DFT results

With RS-DDH, we obtain for tetragonal Cs2InF5 in P4/mmm (+1.5% biaxial strain in the (001) plane, other dimensions held) a theoretical smallest direct gap of 9.842 eV.
With DD-RSH-CAM, we obtain for monoclinic Sn2STeSe2 in Cm a theoretical smallest direct gap of 2.532 eV.
With SOGGA11-X, we obtain for Cd3HgSTe3 in P3m1 a theoretical smallest direct gap of 2.103 eV.
With HISS, we obtain for trigonal MgCd4Hg3Se8 in P3m1 a theoretical smallest direct gap of 1.083 eV.
Calculations on rhombohedral Ba3Y4O9 in R3 with DFT-PBEsol yield a theoretical smallest direct gap of 3.426 eV. In experiments on it, the band gap is 5.59 eV (powder, diffuse reflectance).
Calculations on monoclinic RuO4 in C2/c (+2% biaxial strain in the (001) plane) with r2SCAN+rVV10 yield a theoretical smallest direct gap of 2.660 eV.
With HISS, we obtain for the (100) tetragonal Li2ZnSiS4 surface in I-4 (5.5 Å film) a theoretical smallest direct gap of 4.431 eV.
Calculations on tetragonal ordered Ga0.2Al0.8As in I-4 with DD-RSH-CAM yield a theoretical smallest direct gap of 2.618 eV.
Calculations on α-quartz SiO2 with M06 yield a theoretical smallest direct gap of 8.582 eV. Experiment gives SiO2 (P42/mnm) an optical gap of 8.75 eV (single crystal, 290 K, optical absorption threshold).
With r2SCAN+SOC, we obtain for NaAg2AlCl6 in R3 a theoretical smallest direct gap of 3.367 eV.
With hybrid DFT (HSE06), we obtain for cubic BAs a theoretical smallest direct gap of 4.124 eV. Measurements on it find a smallest direct gap of 4.12 eV (zinc blende, 300 K, spectroscopic ellipsometry).
With MS0, we obtain for rhombohedral BSiSbN4 in R3 a theoretical smallest direct gap of 3.102 eV.
With DFT-PBEsol, we obtain for monoclinic Bi2InO4F in C2/m a theoretical smallest direct gap of 2.248 eV.
Calculations on SeF4 in P21 (at 2 GPa) with DFT (LDA) yield a theoretical smallest direct gap of 4.292 eV.
With AM05, we obtain for orthorhombic Rb2PdF3Br in Amm2 a theoretical smallest direct gap of 1.261 eV.
Calculations on the (010) monoclinic Zn3SeTe2 surface in Cc (18.8 Å film) with hybrid DFT (HSE06) yield a theoretical smallest direct gap of 2.329 eV.
Calculations on InGaP2 in Cmmm (at 3 GPa) with DFT-PBEsol yield a theoretical smallest direct gap of 1.041 eV. When Ga0.5In0.5P (alloy, F-43m) at ambient pressure is measured, the band gap is 1.9 eV (298 K, direct, random alloy (disordered Ga/In)).
Calculations on monoclinic TiZr2S2Se4 in C2/m (+2.25% biaxial strain in the (010) plane) with r2SCAN+D3(BJ) yield a theoretical smallest direct gap of 0.394 eV.
With HSE06@PBE, we obtain for monoclinic RbAuCl4 in P2_1/c a theoretical smallest direct gap of 2.811 eV.
Calculations on the (001) orthorhombic LiO2 surface in Pbca (3.7 Å film) with SCAN yield a theoretical smallest direct gap of 0.985 eV.
Calculations on monoclinic C31H19N3 in Cc (-1.5% biaxial strain in the (001) plane) with SCC-DFTB+LJ (tight binding) yield a theoretical smallest direct gap of 2.778 eV.
Calculations on AuAlS2 in P2/c (+2.25% uniaxial strain along [001]) with r2SCAN+rVV10 yield a theoretical smallest direct gap of 1.791 eV.
Calculations on trigonal MoCl6 in P-31m (at 2 GPa) with TASK yield a theoretical smallest direct gap of 1.351 eV.
With MS-B86bl, we obtain for Ag2HgSiSTe3 in Cm a theoretical smallest direct gap of 0.487 eV.
Calculations on trigonal Al6As5Sb in P3m1 (+3% biaxial strain in the (0001) plane, other dimensions held) with DFT-PBEsol yield a theoretical smallest direct gap of 0.525 eV.
With hybrid DFT (HSE06), we obtain for zinc-blende BeS in F-43m a theoretical smallest direct gap of 6.842 eV.
With BLYP+D3(BJ), we obtain for the (100) tetragonal RbNaO surface in P4/nmm (6.1 Å film) a theoretical smallest direct gap of 1.271 eV.
With DFT (r2SCAN), we obtain for monoclinic CdPb4Se3Te2 in Cm a theoretical smallest direct gap of 1.141 eV.
With r2SCAN+D3(BJ), we obtain for monoclinic WMoSSe3 in Pm (-0.8% uniaxial strain along [010]) a theoretical smallest direct gap of 1.372 eV.
With DFT-PBEsol, we obtain for rhombohedral Ti2Ni2GeSi in R3m a theoretical smallest direct gap of 1.054 eV.
Calculations on rhombohedral LiBaCa3B3N6 in R-3m with DFT (r2SCAN) yield a theoretical smallest direct gap of 3.579 eV.
Calculations on triclinic C6H10Cl4N4Ni in P-1 with RS-DDH yield a theoretical smallest direct gap of 5.441 eV.